DFT results

Experimentally, Ni3Sn4 (C2/m) at ambient pressure has a volume of 17.86 Å³/atom (diffraction). We ran PET-OMat-S (machine-learned potential) on Ni3Sn4 (space group C2/m) (at 10 GPa) and found that its mean atomic volume is 16.7 Å3/atom.
When MoMn4Al (space group F-43m) is calculated with r2SCAN, the elastic modulus c11 is 186 GPa, the elastic modulus c12 is 45.7 GPa and the elastic modulus c44 is 83.6 GPa.
When Y2RhAs2 (space group P63/mmc) is calculated with r2SCAN, the interband part of Im ε(ω) at a photon energy of 3 eV is 9.3 and the interband part of Im ε(ω) at a photon energy of 5 eV is 8.8.
When MgZr3Cu4 (space group I4/mmm) is calculated with r2SCAN, the mean atomic volume is 16.7 Å3/atom.
When CuZnPu2O8 (space group Cmmm) is calculated with HSE06, the calculated band-gap energy is 2.22 eV.
When MoO3 (space group Pc) is calculated with r2SCAN, the mean Bader effective charge Q_B of Mo is 2.88 e and the mean Bader effective charge Q_B of O is -0.96 e.
When a neutral vacant titanium site in FeB-type titanium monosilicide (Ti-rich) is calculated with r2SCAN, the defect formation energy without geometry optimisation is 3.65 eV and the net magnetic moment change Δμ is 0.0 μ_B.
When tetragonal CoCu2Ga2 (space group I4/mmm) is calculated with r2SCAN, the total magnetic moment per atom is 0.16 μB per atom.
When a film of α2-Ti3Al(10-10) on cubic GaN(100) is calculated with r²SCAN+rVV10 (remark: this method failed a lab check: work of separation), the ideal work of separation is 5.63 J m⁻².
When NbMn2Ga5 (space group I4/mmm) is calculated with r2SCAN, the unscreened Drude plasma energy is 3.52 eV, the minimum unscreened ħω_p over polarizations is 3.10 eV, the first (lowest) plasmon energy is 15.69 eV, the α_s (opaque sample) is 45 %, the daylight transmittance of a 10 nm film is 19 % and the spectral width of the indefinite-permittivity range is 0.00 eV.
We ran HSE06 on tetragonal ordered CdS0.6Te0.4 (space group I-4m2) (-2.25% uniaxial strain along [001]) and found that its wavenumber of the lowest-lying optical phonon at the Brillouin zone centre (negative if imaginary) is 31.04 cm^-1.
When an aluminum-on-gallium antisite in orthorhombic ordered Ga0.25Al0.75N (space group Pmn21) (in the growth that favours it most) is calculated with r²SCAN with HSE06 band edges, the energy of defect formation with the Fermi level at the gap centre is -0.05 eV.
We ran r2SCAN on monoclinic NiPt3Zn (space group C2/m) and found that its nickel electric field gradient (V_zz) is -5.01 ×10²¹ V/m², its EFG asymmetry parameter η at the Ni site is 0.01, its magnitude of C_Q(Ni) is 19.6 MHz, its highest pure quadrupole resonance frequency of nickel is 9.81 MHz, its zinc electric field gradient (V_zz) is 1.75 ×10²¹ V/m² and its EFG asymmetry parameter η at the Zn site is 0.11.
We ran r²SCAN + SOC on electrons in Ag2HgSnTe2Se2 (space group C2) (remark: The undoped crystal's own electrons and holes change the coefficient by 10 μV/K or more up to 10¹⁸ per cm³ at 300 K, up to 10¹⁹ at 600 K and up to 10¹⁹ at 900 K, and the second set's often at heavier doping and lower temperature too. Those values hang on the gap, and on giving electrons and holes the same relaxation time. r2SCAN usually makes a gap too narrow. HSE06 gives these bands a gap of 0.32 eV) and found that its Seebeck coefficient at 600 K and a carrier concentration of 1e+18 cm⁻³ is -94 μV K⁻¹, its Seebeck coefficient at 600 K and a carrier concentration of 1e+19 cm⁻³ is -129 μV K⁻¹ and its Seebeck coefficient at 600 K and a carrier concentration of 1e+20 cm⁻³ is -103 μV K⁻¹.
We ran r²SCAN+U shifted to the HSE06 gap on monoclinic Ag2NiSnF8 (space group P2/m) and found that its absorption threshold for vertical transitions at α = 1 μm⁻¹ is 3.80 eV, its calculated excess of the optical onset over the energy gap is 0.64 eV, its absorption threshold for vertical transitions at α = 10 μm⁻¹ is 5.12 eV, its optical absorption coefficient for vertical transitions at a wavelength of 589 nm is 0.00 per μm and its theoretical maximum power conversion efficiency of a 0.5 μm thick solar cell from direct absorption is 0.7 %.
We ran r2SCAN on cubic HfIrBe4 (space group F-43m) and found that its total magnetic moment per atom is 0.00 μB per atom.